crystal & space group & case & expt. & theory & remark & result \\
\hline
Al₂H₄O₉Si₂ & Cc, monoclinic & - & formation enthalpy = -4107 kJ/mol (powder, 298 K, drop-solution calorimetry in lead borate) & r²SCAN+D4 & - & E_form -2.46 eV per atom \\
RhPd4Au & C2/m & - & - & r2SCAN meta-GGA & - & modulus of the Rh atomic spin moment with SO coupling 1.23 μ_B; modulus of the Pd atomic spin moment with SO coupling 0.37 μ_B; total spin magnetization with SOC 2.69 μB per formula unit \\
Rb3MgH5 & I4/mcm & electrons & - & r²SCAN+SOC & - & peak τ-scaled power factor σS²/τ at 300 K 13 ×10¹⁰ W/(m K² s); peak τ-scaled power factor σS²/τ at 600 K 35 ×10¹⁰ W/(m K² s); peak τ-scaled power factor σS²/τ at 900 K 56 ×10¹⁰ W/(m K² s) \\
CeCs₂La₂Se₆ & C2/m, monoclinic & - & - & r²SCAN+rVV10 & - & ⟨V_Bader⟩(Cs) 39.7 Å³; ⟨V_Bader⟩(La) 22.4 Å³; ⟨V_Bader⟩(Ce) 19.7 Å³; ⟨V_Bader⟩(Se) 40.8 Å³ \\
ordered Zr₀.₂₅Ti₀.₇₅N & Cmmm, orthorhombic & - & - & r²SCAN+rVV10 & - & E_form -1.97 eV per atom \\
CoIrScTi & F-43m, cubic & - & - & r2SCAN meta-GGA & - & density of states at the Fermi energy including spin-orbit interaction 0.35 per eV per atom; cohesion energy calculated with SO coupling 5.65 eV per atom \\
Ca₂MgNSn & P4/mmm, tetragonal & - & - & r2SCAN meta-GGA & - & elastic modulus c11 110 GPa; elastic modulus c12 17.7 GPa; elastic modulus c13 48.2 GPa; elastic modulus c33 128 GPa; elastic modulus c44 66.6 GPa; elastic modulus c66 34.5 GPa \\
N₂SbTi₄Zn & P-6m2, hexagonal & - & - & r2SCAN meta-GGA & - & CIELAB lightness 80; CIELAB a* (+ red, − green) -2; CIE 1976 b* coordinate 2; chroma in the CIE L*a*b* colour space 3 \\
Ga₂Ge₂O₈Sr & P2₁/c, monoclinic & antisite germanium on the gallium sublattice (GeGa), on the 4e position, fractional coordinates 0.07, 0.69, 0.05 & - & r²SCAN with HSE06 band edges & - & N_unpaired (q = +1) 0.00; N_unpaired (q = 0) 1; N_unpaired (q = -1) 0.00 \\
As₂BeGe & I-42d, tetragonal & electron transport & - & HSE06+SOC & - & peak τ-scaled power factor σS²/τ at 300 K 11 ×10¹⁰ W/(m K² s); peak τ-scaled power factor σS²/τ at 600 K 42 ×10¹⁰ W/(m K² s); peak τ-scaled power factor σS²/τ at 900 K 88 ×10¹⁰ W/(m K² s) \\
K₄O₄Sn & P-1, triclinic & oxygen vacancy defect (VO), Wyck. 2i, x/a = 0.03, y/b = 0.8, z/c = 0.88 & - & r²SCAN with HSE06 band edges & further charges may be stable & 300 K emission peak width (FWHM) for capture of a VBM hole by the 0 charge state 0.54 eV \\
Cu₂La₂O₆Sr & I4/mmm, tetragonal & - & - & r2SCAN meta-GGA & - & nearest-neighbour bond length d(Cu–O) 1.92 angstrom; nearest-neighbour bond length d(La–O) 2.32 angstrom; nearest-neighbour bond length d(Sr–O) 2.60 angstrom \\
LaRbS₄Si & Pnma, orthorhombic & - & - & HSE06 hybrid DFT & - & computed Eg 3.68 eV \\
Au₂Tm & I4/mmm, tetragonal & - & - & r2SCAN meta-GGA & metallic, and in good metals electrons carry most of the heat & B/G ratio 2.56; longitudinal sound velocity 3.39 km/s; shear sound velocity 1.72 km/s; mean acoustic wave velocity 1.93 km/s; Debye characteristic temperature 211 K; lower limit of lattice thermal conductivity 0.52 W m⁻¹ K⁻¹ \\
ordered Cd₀.₂₅Hg₀.₂₅Zn₀.₅Se & Pm, monoclinic & - & - & GGA-PBEsol & - & Voigt–Reuss–Hill shear modulus 20.39 GPa; E_VRH 54.67 GPa; largest normal-mode wavenumber at the simulation cell's Brillouin-zone center 215.8 cm^-1; mixing enthalpy with respect to Pmn21 HgZnSe₂ and Pmn21 CdZnSe₂ 0.850 meV per atom; polycrystalline Poisson's ratio ν (Hill average) 0.341; longitudinal wave speed cL in a polycrystal 3.678 km/s \\
ordered Sn₀.₆Ge₀.₄ & P-3, trigonal & - & - & r2SCAN meta-GGA & - & magnetic moment 0.00 Bohr magnetons per atom \\
B2 MgAg & Pm-3m & - & volume = 16.85 Å³/atom (diffraction) & SCAN & - & cell volume per atom 17.5 Å3/atom \\
CrNiO₄ & Cmcm, orthorhombic & (011) slab & - & r2SCAN meta-GGA & - & E_vac − E_VBM 7.35 eV \\
Sr2Ga2SiO7 & P21 & - & - & r2SCAN meta-GGA & - & Fröhlich coupling constant α for electrons 2.34; e⁻ polaron binding energy 131 meV; electron polaron effective mass 0.67 m_e; valence-band Fröhlich constant 9.47; effective LO phonon energy ħω_LO 54 meV \\
hexagonal LaSeF(10-12) covered by ilmenite-type CaSnO₃(10-14) & - & - & - & r²SCAN+rVV10 with HSE06 band edges & - & valence band offset (CaSnO₃ relative to LaSeF) -2.71 eV; conduction band offset (CaSnO₃ relative to LaSeF) -0.35 eV \\
ZrSiO4 & I41/amd & La on Zr's site next to a vacancy of O & - & HSE06 hybrid DFT & - & magnetic moment (q = +2) 1 μ_B; magnetic moment (q = +1) 0 μ_B; magnetic moment (q = -1) 0 μ_B; magnetic moment (q = -2) 1 μ_B \\
CaFeO₂ & P-42₁m, tetragonal & - & - & r²SCAN+U & - & shear modulus 48.0 GPa; modulus of elasticity 126 GPa; Poisson's ratio (μ) 0.31; ρ_calc 4.15 g/cm³; bulk modulus 98.2 GPa; elastic anisotropy index Aᵁ 2.1 \\
Au₃InPd₄ & I4/mmm, tetragonal & - & - & PBEsol+SOC & - & unscreened plasma energy ħω_pl 4.0 eV; rms Fermi velocity 0.72 ×10⁶ m/s; total density of states at EF (spin up + spin down) 0.18 per eV per atom; electron–phonon coupling constant λ 0.08; electron–phonon transport coupling constant λtr 0.07; phonon energy at which the cumulative transport electron-phonon coupling reaches half its total 12 meV \\
Pd8AgTe2 & C2/m & - & - & r2SCAN meta-GGA & - & CIELAB lightness 81; CIELAB a* (+ red, − green) 1; CIE 1976 b* coordinate 2; chroma in the CIE L*a*b* colour space 2 \\